Formula & Symmetry & System & measured & Theory & Calculated VBM–CBM gap [eV] \\
\hline
Bi$_5$Ba$_8$F & I$\bar{4}$ & - & - & HSE06 & 0.87 \\
SnKAs & P6$_3$mc & +2% biaxial strain parallel to (10$\bar{1}$0) & unstrained SnKAs (P63mc): band gap 0.65 eV (powder, diffuse reflectance) & HSE06@PBE & 0.64 \\